Formula	Symmetry	System	observed	Theory	Formation energy [eV per atom]
tricopper antimonide	I4/mmm, tetragonal	-	Cu3Sb (phase not stated): formation enthalpy = -2.5 kcal/mol (298 K)	r2SCAN meta-GGA	0.10
BaSr2SiO5	I4/mcm, tetragonal	-	-	r2SCAN meta-GGA	-3.22
phosphorus oxynitride	Ima2, orthorhombic	-	PON (alloy, I-42d): formation enthalpy = -371.7 kJ/mol (298 K, high-temperature solution calorimetry in sodium molybdate melt)	r2SCAN+rVV10	-1.28
Cs2IrCl6	Fm-3m	-	-	DFT (PBEsol)	-1.29
Hf2TaC3	P-3m1	-	-	r2SCAN meta-GGA	-1.04
SbB3O6	P1, triclinic	-	-	DFT (PBE)	-2.11
LaRuSi	P4/nmm, tetragonal	-	-	r2SCAN meta-GGA	-0.84
La6Co5TeO18	P21/c, monoclinic	-	-	r2SCAN+U	-2.60
Co3Rh4Ga	Im-3m, cubic	-	-	DFT (PBE)	-0.05
Lu2PbTe	R-3m	no spin	-	r2SCAN meta-GGA	-0.99
KTiVO5	P21/c	-	-	r2SCAN+rVV10	-2.83
RuAl2	Fddd, orthorhombic	-	-	DFT (PBE)	-0.69
AgHgSbSeS2	Cmc21, orthorhombic	-	-	r2SCAN+rVV10	-0.19
CsKH2	R-3m, rhombohedral	-	-	r2SCAN+rVV10	-0.29
La2MgHfO6	Fm-3m, cubic	-	-	DFT (PBE)	-3.15
LuIrGa2	Cmcm, orthorhombic	-	-	r2SCAN meta-GGA	-0.81
KOsO3F3	R3, rhombohedral	-	-	r2SCAN+rVV10	-1.87
CuTiSbTe2	P-3m1, trigonal	-	-	r2SCAN meta-GGA	-0.39
LiAlSi	F-43m	-	-	PBEsol+D3(BJ)	-0.22
RbAuPo	P63/mmc	-	-	r2SCAN meta-GGA	-0.65
Pt6CuBe	Fm-3m	-	-	r2SCAN meta-GGA	-0.20
LaCuO3	Pnma	-	-	r2SCAN meta-GGA	-2.21
platinum cobaltate delafossite	-	-	-	r2SCAN meta-GGA	-1.08
CdZnSSe	R3m	-	-	DFT (PBEsol)	-0.61